DFT results

Compound & Space group & System & Functional & Result & observed \\
\hline
MgScNO & P4/mmm & at 5 GPa & PET-OMAD-S (machine-learned potential) & frequency of the lowest Γ-point optical mode (negative values denote imaginary frequencies) 256.5 cm⁻¹; κ$_{l}$,avg (300 K) 29.09 W m⁻¹ K⁻¹; lattice thermal conductivity perpendicular to the c axis at 300 K 30.26 W m⁻¹ K⁻¹; lattice thermal conductivity κ$_{L}$ along c at 300 K 26.74 W m⁻¹ K⁻¹; average κ$_{L}$ at 300 K (isotopically pure) 30.23 W m⁻¹ K⁻¹ & - \\
MgPb$_{2}$ZnTe$_{4}$ & R3m & in the MgHg$_{2}$ZnTe$_{4}$ lattice & PBEsol & frequency of the lowest Γ-point optical mode (negative values denote imaginary frequencies) -35.30 cm⁻¹ & - \\
Pb$_{2}$GeSn & P3m1 & - & PBEsol & frequency of the lowest Γ-point optical mode (negative values denote imaginary frequencies) 17.93 cm⁻¹ & - \\
Ga$_{6}$Se$_{5}$S & P3m1 & pressure: 6 GPa & HSE06+D3(BJ) & frequency of the lowest Γ-point optical mode (negative values denote imaginary frequencies) 32.07 cm⁻¹ & - \\
NiInBi & P63mc & - & PET-OMat-S (machine-learned potential) & frequency of the lowest Γ-point optical mode (negative values denote imaginary frequencies) 49.71 cm⁻¹ & - \\
Hf$_{3}$NbC$_{4}$ & P4/mmm & - & PET-MAD-S 1.6 (machine-learned potential) & frequency of the lowest Γ-point optical mode (negative values denote imaginary frequencies) 101.4 cm⁻¹ & - \\
BSi$_{2}$As & I-42d & +1.5% biaxial strain parallel to (001) & r2SCAN & frequency of the lowest Γ-point optical mode (negative values denote imaginary frequencies) 158.5 cm⁻¹ & - \\
LiSrBi & P4/nmm & - & SOGGA & frequency of the lowest Γ-point optical mode (negative values denote imaginary frequencies) 54.84 cm⁻¹ & - \\
Ge$_{2}$Sb$_{2}$S$_{2}$Te$_{3}$ & R3m & - & rev-vdW-DF2 & frequency of the lowest Γ-point optical mode (negative values denote imaginary frequencies) 30.02 cm⁻¹ & - \\
K$_{2}$Cd$_{2}$OSe$_{2}$ & C2/m & +3% biaxial strain parallel to (010) & SevenNet-0 (machine-learned potential) & frequency of the lowest Γ-point optical mode (negative values denote imaginary frequencies) 56.96 cm⁻¹ & - \\
delta-GaSe & P63mc & - & r²SCAN+D3(BJ) & frequency of the lowest Γ-point optical mode (negative values denote imaginary frequencies) 12.44 cm⁻¹ & - \\
Pd$_{2}$B & Pnnm & -1.2% biaxial strain parallel to (100) & r2SCAN & frequency of the lowest Γ-point optical mode (negative values denote imaginary frequencies) 90.10 cm⁻¹ & - \\
CuAgGa$_{2}$Se$_{2}$Te$_{2}$ & P1 & - & PBEsol & frequency of the lowest Γ-point optical mode (negative values denote imaginary frequencies) 42.65 cm⁻¹ & - \\
InSnSb & P63mc & -1.2% uniaxial strain along [0001] & PET-OMAD-S (machine-learned potential) & frequency of the lowest Γ-point optical mode (negative values denote imaginary frequencies) 49.91 cm⁻¹ & - \\
VTaMoIr & F-43m & - & PBEsol & frequency of the lowest Γ-point optical mode (negative values denote imaginary frequencies) 137.3 cm⁻¹ & - \\
CrAs$_{2}$ & C2/m & +4.5% axial strain in the [001] direction & PET-OMat-S (machine-learned potential) & frequency of the lowest Γ-point optical mode (negative values denote imaginary frequencies) 111.7 cm⁻¹ & - \\
MoRh$_{2}$Zn & P4/mmm & - & PBEsol & frequency of the lowest Γ-point optical mode (negative values denote imaginary frequencies) 140.0 cm⁻¹ & - \\
monoclinic Gd$_{2}$O$_{3}$ & - & - & r2SCAN & frequency of the lowest Γ-point optical mode (negative values denote imaginary frequencies) 67.56 cm⁻¹ & - \\
RbScS$_{2}$O$_{8}$ & P-3m1 & - & r2SCAN & frequency of the lowest Γ-point optical mode (negative values denote imaginary frequencies) -84.01 cm⁻¹; average ε$_{∞}$ 2.489; polarization-averaged long-wavelength refractive index 1.578; optical birefringence (extraordinary minus ordinary) -0.044 & RbScS2O8 (phase not stated): refractive index = 1.548 (single crystal, at 589 nm, least principal value) \\
Cu2ZnSnS4 & I-42m & +3% uniaxial strain along [100] & PBEsol & frequency of the lowest Γ-point optical mode (negative values denote imaginary frequencies) 70.76 cm⁻¹; κ$_{l}$,avg (300 K) 12.47 W m⁻¹ K⁻¹; lattice thermal conductivity perpendicular to the c axis at 300 K 13.24 W m⁻¹ K⁻¹; lattice thermal conductivity κ$_{L}$ along c at 300 K 10.93 W m⁻¹ K⁻¹; average κ$_{L}$ at 300 K (isotopically pure) 12.71 W m⁻¹ K⁻¹ & unstrained Cu2ZnSnS4 (I-42m): thermal conductivity = 3 W/(m K) (300 K, measured total conductivity of a poor electrical conductor) \\
Mg$_{6}$SeTe$_{5}$ & R3 & - & r2SCAN & frequency of the lowest Γ-point optical mode (negative values denote imaginary frequencies) 43.76 cm⁻¹; average ε$_{∞}$ 4.871; polarization-averaged long-wavelength refractive index 2.207; optical birefringence (extraordinary minus ordinary) 0.024 & - \\
MgHg$_{2}$S$_{3}$ & Cc & uniaxial ε_[010] = +3.6%, ε$_{⊥}$ = 0 & MACE-MPA-0 (machine-learned potential) & frequency of the lowest Γ-point optical mode (negative values denote imaginary frequencies) 27.31 cm⁻¹ & - \\
RaMgPH & P3m1 & -0.5% biaxial strain parallel to (0001) & HSE06 & frequency of the lowest Γ-point optical mode (negative values denote imaginary frequencies) 119.7 cm⁻¹ & - \\
In$_{3}$Ga$_{2}$P$_{4}$As & Imm2 & -1% biaxial strain parallel to (001) & HSE06 & frequency of the lowest Γ-point optical mode (negative values denote imaginary frequencies) 53.75 cm⁻¹ & - \\
In$_{3}$GaP$_{3}$As & Cm & -2.4% biaxial strain parallel to (001) & HSE06 & frequency of the lowest Γ-point optical mode (negative values denote imaginary frequencies) 48.63 cm⁻¹ & - \\
CsIrSe$_{2}$ & P6$_{3}$/mmc & - & HSE06 & frequency of the lowest Γ-point optical mode (negative values denote imaginary frequencies) 31.19 cm⁻¹ & - \\
Ca$_{3}$Sn$_{2}$PbTe$_{6}$ & C2/m & -0.5% biaxial strain parallel to (001) & r2SCAN & frequency of the lowest Γ-point optical mode (negative values denote imaginary frequencies) -26.95 cm⁻¹ & - \\
Mg$_{2}$YCo$_{2}$ & I4/mmm & - & MACE-MPA-0 (machine-learned potential) & frequency of the lowest Γ-point optical mode (negative values denote imaginary frequencies) 103.4 cm⁻¹ & - \\
K$_{4}$TeSe & P4/mmm & in the Rb$_{4}$TeSe lattice & HSE06 & frequency of the lowest Γ-point optical mode (negative values denote imaginary frequencies) 48.93 cm⁻¹ & - \\
Ca$_{4}$TaNbN$_{6}$ & C2 & - & PBEsol & frequency of the lowest Γ-point optical mode (negative values denote imaginary frequencies) 100.4 cm⁻¹; average ε$_{∞}$ 6.697; polarization-averaged long-wavelength refractive index 2.588 & - \\
Ga$_{2}$AlBP$_{4}$ & P3m1 & - & PBEsol & frequency of the lowest Γ-point optical mode (negative values denote imaginary frequencies) 66.93 cm⁻¹; κ$_{l}$,avg (300 K) 21.00 W m⁻¹ K⁻¹; lattice thermal conductivity perpendicular to the c axis at 300 K 23.11 W m⁻¹ K⁻¹; lattice thermal conductivity κ$_{L}$ along c at 300 K 16.80 W m⁻¹ K⁻¹; average κ$_{L}$ at 300 K (isotopically pure) 21.59 W m⁻¹ K⁻¹ & - \\
zinc-blende ZnS & - & +2% axial strain in the [110] direction & PBEsol & frequency of the lowest Γ-point optical mode (negative values denote imaginary frequencies) 274.1 cm⁻¹; κ$_{l}$,avg (300 K) 38.19 W m⁻¹ K⁻¹; average κ$_{L}$ at 300 K (isotopically pure) 43.44 W m⁻¹ K⁻¹ & unstrained ZnS (zincblende, F-43m): thermal conductivity = 26.4 W/(m K) (273 K, natural mineral) \\